C10H24Cu2N4O8 (P-1), P = 1 GPa
functional: rVV10
remark: not the ground state; doubtful: the run may have ended in a false, metastable or unconverged electronic or spin state
frequency of the lowest Γ-point optical mode (negative values denote imaginary frequencies): -1874 1/cm

SiSTe (R-3m), biaxially strained by +1.5% in the (0001) plane, cell otherwise fixed
functional: r2SCAN+D3(BJ)
average nearest-neighbor distance ⟨d_NN⟩: 2.491 angstrom
d_min(Si–first shell): 2.404 angstrom
longest center-to-vertex distance in the Si coordination polyhedron: 2.404 angstrom

GeS2 (Pc), Ir on the Ge site (site 5 of 6), on 1 of 12 sublattice sites
functional: PBEsol
net spin magnetic moment per cell: 1 μB
maximum local spin moment: 0.344 μB

xenotime YPO4 (I41/amd), Ca on Y's site
functional: r2SCAN with HSE06 band edges
remark: further charges may be stable
no-phonon line energy for electron trapping by the defect in charge state 0: 6.62 eV
d_FC (electron capture, initial charge state 0): 1.22 eV
mean phonon energy ħω for electron capture at q = 0: 79 meV
lower bound on the electron–phonon coupling strength (Huang–Rhys S) for electron capture at defect charge 0: 15.4
classical barrier for electron capture by multiphonon emission at a center of charge 0: 5.99 eV
luminescence peak if a centre of charge 0 captures an electron radiatively: 5.40 eV

ScFe4P2 (P42/mnm)
functional: r²SCAN
phonon free energy F_ph(50 K): 42 meV per atom
phonon free energy F_ph(100 K): 40 meV per atom
phonon free energy F_ph(200 K): 27 meV per atom
phonon free energy F_ph(298 K): 4 meV per atom
phonon free energy F_ph(600 K): -107 meV per atom
phonon free energy F_ph(1000 K): -313 meV per atom

Rb4Th2(P2Se6)3 (P-1), Cl on the Se site, most favourable growth environment for this defect, position 2i, (x, y, z) = (0.27, 0.03, 0.98)
functional: r2SCAN+rVV10 with HSE06 band edges
formation energy ΔE_f with the Fermi level at the center of the bandgap: 1.20 eV

Sr2ZnBi2 (Pbcm)
functional: r2SCAN+rVV10
zinc electric field gradient (V_zz): 10.8 ×10²¹ V/m²
EFG asymmetry parameter η at the Zn site: 0.19
magnitude of the Zn quadrupole coupling constant: 31.9 MHz
frequency of the uppermost Zn NQR line: 9.51 MHz

Nb11AsTe4 (Cm)
functional: HSE06
DOS within ~0.4 eV of E_F: 0.437 states/eV per atom

o-HfO2 (Pca21), P = 2.5 GPa
functional: r²SCAN
atomic volume: 10.9 Å³ per atom
experiment: HfO2 (P21/c) at ambient pressure: volume 11.53 Å³/atom (diffraction)

CaMgSb2 (I4/mmm)
functional: r²SCAN
atomic volume: 27.9 Å³ per atom

Mn5Co2Al (Pmn21), double counting: fixed, kelvin: 600
functional: r2SCAN+DMFT at 600 K with a fixed double counting
relative DMFT spectral weight of the magnetic ions at the poorer gap edge (taken as 0 for no gap or a gap set by a wide band): 0.00 %

Cu3(P2O7)2 (P21/c)
functional: r²SCAN
saturation magnetization: 0.045 T
Fermi-level spin polarization: -100 %

Zn6SeTe5 (P-4m2)
functional: PBEsol
reciprocal of the direction-averaged inverse hole effective mass: 0.196 m_e
arithmetic mean of the Voigt and Reuss shear moduli: 24.70 GPa
E_VRH: 64.02 GPa
C11: 91.51 GPa
C12: 24.63 GPa

RbLaMnWO6 (P21)
functional: r2SCAN+U
energy offset ΔE to the next same-spin valence band: 0.00 eV

Y2PtAu (Fm-3m)
functional: r²SCAN
interband contribution to ε_2 at 0.5 eV: 39
interband contribution to ε_2 at 0.75 eV: 16
interband contribution to ε_2 at 1 eV: 11
interband contribution to ε_2 at 1.25 eV: 8.4
interband contribution to ε_2 at 1.5 eV: 5.3
interband contribution to ε_2 at 2 eV: 4.4

Rh5Zn (P4/mmm), biaxially strained by +2.4% in the (001) plane, cell otherwise fixed
functional: HSE06
frequency of the lowest Γ-point optical mode (negative values denote imaginary frequencies): 82.20 1/cm